Simulation summary

* KNiAs [P4/nmm, No. 129]: r²SCAN+rVV10 density 4.48 g/cm³, energy above competing phases 57 meV/atom, cohesive energy 3.34 eV/atom, states at Fermi level 0.76 per eV per atom
* Ba3P4 [Fdd2, No. 43]: TASK calculated smallest direct gap 1.023 eV
* Rb4RhO4 [I4/m, No. 87]: r2SCAN volume 23.6 Å³/atom
* SbAsBr5F3 [P1, No. 1]: r²SCAN+D4 volume 28.6 Å³/atom
* ScVGe [I4/mmm, No. 139]: PBEsol density 5.64 g/cm³, states at Fermi level 1.26 per eV per atom
* LaNiPb [I4_1md, No. 109]: linear response in PBEsol electron-phonon coupling λ 0.84
* TiWAl2 [P4/mmm, No. 123]: PBE volume 15.7 Å³/atom
* thorium oxytelluride (ThOTe) [P4/nmm, No. 129], (001) face: r²SCAN+rVV10 surface energy 0.28 J/m2
* magnesium indium selenide (MgIn2Se4) [R-3m, No. 166]: HSE06 calculated least direct gap 1.28 eV
* AgMnF3 [Pm-3m, No. 221], double counting: following, kelvin: 600: PBEsol+DMFT at 600 K magnetic ions' share of the states at the poorer edge of the gap by DMFT, taken as 0 if there is no gap or a wide band sets it 0.0 %
* Mn2RuRh3Ge2 [P4/nmm]: r2SCAN largest atomic moment 3.85 μB, magnetisation 0.97 T, size of the spin polarisation at Fermi level 83 %, lead of parallel spins over the best other order 15.5 meV per magnetic atom
* 3R-calcium digermanide [R-3m, No. 166]: PBEsol elastic constant C13 25.77 GPa, elastic constant C33 116.3 GPa, elastic constant C44 41.45 GPa, Poisson's ratio (Hill average) 0.202, longitudinal speed of sound in a polycrystal 5.009 km/s, transverse speed of sound in a polycrystal 3.061 km/s
* ScNi2Sn [P6_3/mmc, No. 194]: r2SCAN volume 15.8 Å³/atom; vs observed: ScNi2Sn (Fm-3m): volume 15.10 Å³/atom (diffraction)
* Na2PbSnF6 [R3, No. 146]: r2SCAN formation energy -2.65 eV/atom
* ordered In0.8Al0.2P0.6Sb0.4 [R3m, No. 160]: PBE0 calculated band gap 0.67 eV
* boron antimonide (BSb), 2D sheet, 2L, parallel, top-layer Sb over bottom-layer B: rev-vdW-DF2 (remark: doubtful) electron affinity 4.57 eV